First-principles data

Q: What does DFT (PBEsol) give for B₂Fe in Pmmn, #59 (compare: mixture)?
A: The PBEsol equilibrium volume is 7.48 Å^3/atom, the energy of formation ΔE_f (GGA-PBEsol) is -0.329 eV/atom and the largest atomic magnetic moment calculated with the PBEsol functional is 0.00 μB.
Experimentally, B2Fe (P6/mmm) has a volume of 8.12 Å³/atom (diffraction).